Computed values

Ce2 Ni1 O2 Se2 (P-4m2) / r2SCAN meta-GGA / Im ε_inter at ħω = 3 eV: 2.6 / Im ε_inter at ħω = 5 eV: 5.7
Ti2TlC MAX phase / r2SCAN meta-GGA / Ti-site V_zz: 2.76 ×10²¹ V/m² / EFG asymmetry parameter η at the Ti site: 0.00 / magnitude of the Ti quadrupole coupling constant: 16.5 MHz / highest Ti NQR frequency: 3.53 MHz / Tl-site V_zz: -60.2 ×10²¹ V/m² / EFG asymmetry parameter η at the Tl site: 0.00
InGa3Se4I4 (P1) / HSE06+D3(BJ) / heat of formation: -0.77 eV per atom
iridarsenite (iridium diarsenide) / MS2 / volume: 17.2 Å³ per atom [measured: volume 17.34 Å³/atom (diffraction)]